Simulation summary

orthorhombic LaSiBi (space group Cmcm) by r2SCAN+rVV10 => volume 27.9 Å³ per atom
orthorhombic YRhB₄ (space group Cmmm), temperature: 1200 by PET-MAD => mean linear thermal expansion from 300 K to 1200 K in dynamics under a universal potential 9.4 10⁻⁶/K, largest less least expansion among the cell's axes, from 300 K to 1200 K, in dynamics under a universal potential 3.9 10⁻⁶/K
LiBH4 (space group P63mc) by r2SCAN meta-GGA => net moment 0.00 μB per atom
Sr(IO3)2 (space group R-3) by HSE06+D3 => volume 16.4 Å³ per atom [lab value: Sr(IO3)2 (P-1): volume 16.06 Å³/atom (296 K, diffraction)]
β-lithium antimonide by PBEsol+D3 => calculated smallest direct gap 2.257 eV [lab value: Li3Sb (Fm-3m): smallest direct gap 3.1 eV (film, optical)]
orthorhombic ErPtSi (space group Pnma) by r2SCAN meta-GGA => energy of formation -1.31 eV per atom
rhombohedral Na₅MgSnSb (space group R3m) by r2SCAN+rVV10 with independent particles and r2SCAN+rVV10's gap, at long wavelengths => long-wave birefringence by independent particles 0.257, long-wave refractive index by independent particles 3.68
Rh3Tl4Bi2 (space group I4/mcm) by r2SCAN meta-GGA => density 12.91 g/cm³, energy above competing phases 50 meV/atom, cohesive energy 3.29 eV/atom, states at Fermi level 0.49 per eV per atom
hexagonal BiNbSe₂ (space group P6₃/mmc) by r2SCAN meta-GGA => net moment 0.00 μB per atom
4H-silver (space group P6₃/mmc), initial space group P63/mmc by MACE-MPA-0 (machine-learned potential) => energy relative to the fcc structure 1.01 meV/atom
monoclinic MnNbBr₆ (space group C2), u: 4.0, double counting: following, kelvin: 600 by PBEsol+DMFT at 600 K with U = 4 eV => magnetic ions' share of the states at the poorer edge of the gap by DMFT, taken as 0 if there is no gap or a wide band sets it 0.0 %
CsCl-type strontium telluride (space group Pm3̄m) by HSE06 hybrid DFT => calculated least direct gap 1.06 eV [lab value: SrTe (Fm-3m): smallest direct gap 3.6 eV (optical spectroscopy)]
tetragonal TiCu₂Al (space group P4mm) by PET-OMAD-S (machine-learned potential) => volume 13.4 Å³ per atom [lab value: TiCu2Al (Fm-3m): volume 13.66 Å³/atom (diffraction)]
hexagonal CsZnSb (space group P6₃/mmc) by r2SCAN+rVV10 => density 4.97 g/cm³, energy above competing phases -80 meV/atom, cohesive energy 2.26 eV/atom
trigonal ordered ZnS₀.₅Te₀.₅ (space group P3m1), 0.5 GPa by DFT (PBEsol) => lowest optical phonon at the zone centre (negative if imaginary) 47.50 cm⁻¹, mean lattice thermal conductivity at 300 K 9.559 W/(m K), lattice thermal conductivity across the c axis at 300 K 10.51 W/(m K), mean lattice thermal conductivity at 300 K with a single isotope of each element 9.950 W/(m K)
orthorhombic ordered CaBr₀.₅Cl₁.₅ (space group Pmn2₁) by r2SCAN+rVV10 => net moment 0.00 μB per atom